NbTl2CsS4 (space group I-42m) by r²SCAN+rVV10 → formation energy -1.0 eV per atom
Ba2NCl (space group R-3m) by r2SCAN → high-frequency dielectric constant 4.73
CuInSe2 doped to 10^17.2 cm⁻³ with lithium and prepared at a growth temperature of 600 °C, a copper share of 0.8 and an anion share of 0.4 by VASP (PBEsol with hybrid band edges) (remark: a lower limit) → log₁₀ of the solubility C_sol in cm⁻³ 21.50
TaSi2P2 (space group R3m) by r2SCAN (remark: the magnetic order is undecided) → net magnetic moment μ 0.0 μB/atom
HfGeO4 (space group I41/a) by GW (G0W0@r²SCAN) → theoretical bandgap energy 6.8 eV
Hf8C5 (space group R-3m), -2% biaxial strain in the (0001) plane by r2SCAN → mean density of states in a window of roughly ±0.4 eV centred on EF 0.381 states/eV per atom, strain energy per atom 17.02 meV atom⁻¹, average of the two in-plane principal stresses (tension taken as positive) -9.185 GPa
HfFe2LuO6 (space group P2_1/m) by r²SCAN+U → V/N 11 Å³/atom
zinc nitride fluoride (space group P2_12_12_1) by r²SCAN+rVV10 → formation energy -1.0 eV per atom
rock-salt strontium telluride by PBEsol → cell length a 6.614 Å, D_calc 4.940 g/cm³, average distance from each atom to its closest neighbor 3.307 Å, shortest Te–neighbor distance in the first coordination shell 3.307 Å, maximum first-shell Te–neighbour separation r_max 3.307 Å [experiment: a = 6.65 Å (rock salt), density = 4.83 g/cm³ (rock-salt)]
UPd3S4 (space group Pm-3n) by r2SCAN → bulk modulus K 111 GPa
rhombohedral antimony (space group R-3m), (10-10) biaxial strain, ε = -2.25% by PBEsol (remark: doubtful) → λ 0.212, 300 K electron mean free path 23.16 nm
La6SnSb (space group Fm-3m) by r²SCAN+rVV10 → formation energy -0.7 eV per atom
Sr2NiH4 (space group P-3m1) by r2SCAN → theoretical bandgap energy 0.1 eV
cadmium(II) oxide (space group Fm-3m), (111) biaxial strain, ε = +1.5% by SevenNet-0 (machine-learned potential) → strain energy per atom 3.584 meV atom⁻¹, average of the two in-plane principal stresses (tension taken as positive) 2.774 GPa
SrPbO3 (space group R-3) by r2SCAN → first-stage gravimetric O2 release capacity 2.3 %
molybdenum borocarbide (space group Cmcm), without spin polarization by r2SCAN → formation energy -0.3 eV per atom
BAs:Be ([Be] = 10^18.75 cm⁻³, growth temperature 900 °C, anion share 1) by VASP (PBEsol with hybrid band edges) → log10 of the p-type carrier density in 1/cm³ 18.75, log₁₀ of the solubility C_sol in cm⁻³ 19.22, dopant supersaturation -0.222 eV
CoMnP (space group P-62m) by r2SCAN → D_calc 7.09 g/cm³, E_coh per atom 4.39 eV per atom, electronic DOS g(EF) 0.361 per eV per atom
InGaO3 (space group R3m) by LDA → theoretical minimum direct band gap 1.529 eV [experiment: InGaO3 (β-Ga2O3 type, C2/m): band gap = 3.3 eV (approximate)]
InPtTe (space group F-43m), wavelength: 633, thickness: 10 by PBEsol → plasma energy (minimum over polarisation directions) 4.80 eV, median-to-maximum ratio of the plasma frequencies along the three principal axes 1, photon-energy span of the optically clear window above the lowest-lying plasmon mode 0.00 eV, power reflection coefficient at 633 nm 58 %, −Re(ε)/Im(ε) at a wavelength of 633 nm 0.00, lightness L* 80
SnTi2BaO6 (space group P4/mmm) by PBEsol → softest optical mode frequency at q = 0 (negative if unstable) -171.0 cm⁻¹
ZrHfCN (space group P3m1) by MACE-MPA-0 (machine-learned potential) → GH 134.1 GPa, Young's modulus (Voigt–Reuss–Hill average) 339.4 GPa, second-order elastic constant C11 466.6 GPa, second-order elastic constant C12 167.0 GPa, second-order elastic constant C13 103.8 GPa, second-order elastic constant C33 488.8 GPa
TaCu2LiO4 (space group C2/c) by r2SCAN → net magnetic moment μ 0.0 μB/atom
ScO2H2Br (space group P2_1/m) by r²SCAN+rVV10 → V/N 11 Å³/atom
lithium antimonate (space group Fddd) by r2SCAN → V/N 12 Å³/atom [experiment: LiSbO3 (Pnna): volume = 10.78 Å³/atom (diffraction)]
matlockite-type SrClF (space group P4/nmm) by GW (G0W0@r²SCAN) → theoretical bandgap energy 9.3 eV
AlFeBi2O6 (space group R3) by PBE → net magnetic moment μ 0.0 μB/atom
half-Heusler AlLiSi, at a pressure of 10 GPa by r2SCAN (remark: doubtful: the gap is so narrow that the bands may be crossed or inverted) → theoretical bandgap energy 0.1 eV
SnHg3Rh4 (space group Im-3m) by PBEsol with the coupling to phonons → γ 10.34 mJ/(mol K²)
PbCs4F6 (space group R-3c) by PBEsol → net magnetic moment μ 0.0 μB/atom
Al3AsSe3 (space group Cm) by r²SCAN+rVV10 → D_calc 3.86 g/cm³, E_compound − E_competing phases 13 meV atom⁻¹, E_coh per atom 4.07 eV per atom
Pb2HgRuTh2 (space group P6_3mc) by r2SCAN → V/N 28 Å³/atom